tetragonal GdLu₂Al₅O₁₂ [I4₁/acd] was studied in an estimate of Ce³⁺'s light (PBEsol ΔSCF and a learned potential's force constants), where its estimated Stokes shift of Ce³⁺ equals 0.18 eV and its estimated width of each of Ce³⁺'s two emission bands at 300 K equals 180 meV. Sr3CaZrO6 [R-3c] was studied in an estimate of Ce³⁺'s light (PBEsol ΔSCF and a learned potential's force constants), where its estimated Stokes shift of Ce³⁺ equals 0.30 eV and its estimated width of each of Ce³⁺'s two emission bands at 300 K equals 222 meV.